First-principles data

With r²SCAN+rVV10, we obtain for BaLaCuTe2Se [Cmcm] a heat capacity at constant volume (50 K) of 79.8 J/(mol K), a heat capacity at constant volume (100 K) of 123.6 J/(mol K), a heat capacity at constant volume (200 K) of 142.2 J/(mol K), a heat capacity at constant volume (298 K) of 146.4 J/(mol K), a heat capacity at constant volume (600 K) of 148.8 J/(mol K) and a heat capacity at constant volume (1000 K) of 149.4 J/(mol K).

With DFT (r2SCAN), we obtain for Al3Co4Ti2 [#164] a hull distance of 76 meV atom⁻¹, an atomisation energy per atom of 4.84 eV/atom, a total density of states (TDOS) at E_F of 0.46 per eV per atom, a bare Sommerfeld coefficient of 9.81 mJ/(mol K²) and a ρ_calc of 5.95 g cm⁻³.

With a learned potential, harmonic, at constant volume, on a structure that the potential relaxed and DFT didn't, we obtain for Ag3O5Rb11 [#160] a harmonic phonon heat capacity at 298 K calculated with a machine-learned potential of 458 J/(mol K).

Experimentally, AsGa (F-43m) has a heat capacity of 46.2 J/(mol K) (298.15 K, evaluated compilation). With DFT (r2SCAN), we obtain for AsGa a heat capacity at constant volume (50 K) of 13.2 J/(mol K), a heat capacity at constant volume (100 K) of 29.2 J/(mol K), a heat capacity at constant volume (200 K) of 42.6 J/(mol K), a heat capacity at constant volume (298 K) of 46.4 J/(mol K), a heat capacity at constant volume (600 K) of 49.0 J/(mol K) and a heat capacity at constant volume (1000 K) of 49.6 J/(mol K).

Calculations on InScSn [#63] with DFT (r2SCAN) yield a hull distance of 11 meV atom⁻¹, an atomisation energy per atom of 3.71 eV/atom, a total density of states (TDOS) at E_F of 0.52 per eV per atom, a bare Sommerfeld coefficient of 3.69 mJ/(mol K²), a ρ_calc of 6.65 g cm⁻³ and a formation enthalpy with spin-orbit coupling of -0.479 eV/atom.

With DFT (r2SCAN), we obtain for Pd9Si2 [#62] a heat capacity at constant volume (50 K) of 88 J/(mol K), a heat capacity at constant volume (100 K) of 180 J/(mol K), a heat capacity at constant volume (200 K) of 241 J/(mol K), a heat capacity at constant volume (298 K) of 258 J/(mol K), a heat capacity at constant volume (600 K) of 271 J/(mol K) and a heat capacity at constant volume (1000 K) of 273 J/(mol K).

Calculations on the (100) facet of La2RuZn4 [#129] (3.5 Å thick) with PBEsol+DMFT yield a γ of 6.895 mJ/(mol K²).

Calculations on orthorhombic Cu3Ge with r²SCAN, harmonic yield an upper edge divided by lower edge of the lowest-frequency gap in the r2SCAN phonon spectrum (set to 1 without a gap) of 1, an E_ZPE (r2SCAN) of 27.1 meV atom⁻¹ and a r2SCAN phonon entropy S_ph(298 K) of 142.8 J/(mol K).

With DFT (r2SCAN), we obtain for Cr2O8Zr [#31] a heat capacity at constant volume (50 K) of 50 J/(mol K), a heat capacity at constant volume (100 K) of 98 J/(mol K), a heat capacity at constant volume (200 K) of 163 J/(mol K), a heat capacity at constant volume (298 K) of 198 J/(mol K), a heat capacity at constant volume (600 K) of 245 J/(mol K) and a heat capacity at constant volume (1000 K) of 263 J/(mol K).

Calculations on La2IrTe [R-3m] with r²SCAN+rVV10 yield a hull distance of 21 meV atom⁻¹, an atomisation energy per atom of 5.93 eV/atom, a total density of states (TDOS) at E_F of 0.62 per eV per atom, a bare Sommerfeld coefficient of 5.84 mJ/(mol K²), a ρ_calc of 8.30 g cm⁻³ and a formation enthalpy with spin-orbit coupling of -1.258 eV/atom.

Calculations on MgTaRuAu [F-43m] with PBEsol+DMFT yield a γ of 8.804 mJ/(mol K²).

Calculations on Mo2NbO6 [#136] ((100) plane strained biaxially by -1.5%) with PBEsol+DMFT yield a γ of 9.801 mJ/(mol K²).

Calculations on Sr2CoGe [R3m] (on the lattice of Sr2IrGe) with PBEsol+DMFT yield a γ of 12.632 mJ/(mol K²).

Calculations on CuRhScSi2 [#119] with PBEsol+DMFT yield a γ of 7.740 mJ/(mol K²).

Calculations on CoNi7Pt4 [#2] with DFT (r2SCAN) yield a hull distance of 22 meV atom⁻¹, an atomisation energy per atom of 5.09 eV/atom, a total density of states (TDOS) at E_F of 0.90 per eV per atom, a bare Sommerfeld coefficient of 25.3 mJ/(mol K²), a ρ_calc of 14.01 g cm⁻³ and a formation enthalpy with spin-orbit coupling of -0.083 eV/atom.

Calculations on the (110) surface of Sc2NiIn [P4/mmm] (4.5 Å film) with PBEsol+DMFT yield a γ of 7.388 mJ/(mol K²).

Calculations on AgGaMg2 [#123] with DFT (r2SCAN) yield a hull distance of 30 meV atom⁻¹, an atomisation energy per atom of 2.44 eV/atom, a total density of states (TDOS) at E_F of 0.30 per eV per atom, a bare Sommerfeld coefficient of 2.80 mJ/(mol K²) and a ρ_calc of 5.14 g cm⁻³.

Calculations on H6RhY [#166] with DFT (r2SCAN) yield a S(298.15 K) of 106.72 J/(mol K).

With DFT (r2SCAN), we obtain for CuNiScTi [#216] a hull distance of 104 meV atom⁻¹, an atomisation energy per atom of 4.55 eV/atom, a total density of states (TDOS) at E_F of 0.91 per eV per atom, a bare Sommerfeld coefficient of 8.56 mJ/(mol K²) and a ρ_calc of 5.96 g cm⁻³.

Calculations on CaHg2 [#191] with DFT (r2SCAN) yield a 300 K volume of 25.87 Å3/atom, a crystal density (300 K) of 9.44 g cm⁻³, a bulk modulus K_0 in the static approximation of 42 GPa, a K(T = 0 K) of 41 GPa, a K(T = 300 K) of 37 GPa and a Cp at 300 K of 78.6 J/(mol K).

Calculations on Co16Lu5Zr3 [#215] with r²SCAN, quasi-harmonic to first order, at constant pressure, with the electrons' part, if any yield a r2SCAN isobaric heat capacity at 300 K of 595 J/(mol K).

Calculations on I6MnNaTl [#149] with r²SCAN+U+rVV10 yield a hull distance of 125 meV atom⁻¹, a total density of states (TDOS) at E_F of 0.06 per eV per atom, a bare Sommerfeld coefficient of 1.17 mJ/(mol K²), a ρ_calc of 5.33 g cm⁻³ and a formation enthalpy with spin-orbit coupling of -0.647 eV/atom.

With PBEsol+DMFT, we obtain for CuO2Pt [#166] a γ of 15.348 mJ/(mol K²).

Calculations on Ni2PdSi2 [#127] with DFT (r2SCAN) yield a hull distance of 71 meV atom⁻¹, an atomisation energy per atom of 5.06 eV/atom, a total density of states (TDOS) at E_F of 0.14 per eV per atom, a bare Sommerfeld coefficient of 1.65 mJ/(mol K²) and a ρ_calc of 7.82 g cm⁻³.